Computed values

DFT (LDA) gives Ga2Se2Te [R3m, rhombohedral] a volume of 22.7 Å³ per atom. Experiment gives Ga2Se2Te (I41md) a volume of 28.26 Å³/atom (diffraction).